- gamma-lithium metaborate, (001) in-plane biaxial strain of -0.75%: GGA-PBEsol cell length a 4.156 Å, cell parameter along the c axis 6.594 Å, theoretical density 2.901 g/cm^3, average nearest-neighbour interatomic distance 1.598 Å, shortest bond length from O to its first coordination sphere 1.484 Å, longest O–X distance (X = first-shell neighbor) 1.484 Å; vs lab value: unstrained LiBO2 (I-42d): a = 4.196, c = 6.511 Å (X-ray diffraction); unstrained LiBO2 (phase not stated): density 2.18 g/cm³ (298 K, monoclinic)
- TaReTe4 (Pc, no. 7): r²SCAN+rVV10 theoretical density 9.24 g/cm^3, atomisation energy per atom 4.65 eV per atom
- Gd3In (Pm-3m): r²SCAN maximum local moment m_max 7.55 μ_B, saturation magnetization 2.33 T, Fermi-level spin polarization magnitude 34 %, energy by which FM order is favored over the best competing order 30 meV per magnetic atom
- PbAs2O6 (P-31m), temperature: 300: Boltzmann equation in PET-MAD, on a structure that the potential relaxed and DFT didn't mean LTC at 300 K (phonon Boltzmann equation, machine-learned force field) 7.80 W/m·K, lattice thermal conductivity along the most conductive direction at 300 K from the Boltzmann transport equation with a machine-learned potential 10.17 W/m·K, phonon thermal conductivity κ_ph in the direction where it is lowest, from the Boltzmann equation with an ML potential at 300 K 3.05 W/m·K, max/min LTC anisotropy at 300 K (MLIP-BTE) 3.33, mean phonon thermal conductivity κ_ph at 300 K for isotopically pure material (Boltzmann transport, machine-learned force field) 7.82 W/m·K, average phonon linewidth as a percentage of frequency at 300 K from a BTE calculation with a machine learning potential (MLP) 1.2 %
- CsBi4F13 (I-4, no. 82): r²SCAN E_compound − E_competing phases 12 meV/atom
- ZrSiC2 (P63mc, no. 186), tantalum-on-zirconium substitution, 1/8 substitution: HSE (remark: doubtful) total spin moment per cell 0.000 μ_B, maximum spin magnetic moment on a single atom 0.000 μ_B
- ZnTe, doped with 10^17.45 cm⁻³ As, grown at 530 °C with anion share 0.47: HSE (33% exact exchange) defect energies in mass action log₁₀(p/cm⁻³) 17.37, supersaturation in energy terms -0.211 eV
- Ta2Nb3As2P3 (P63/mmc, no. 194): r²SCAN calculated band gap E_g 0.00 eV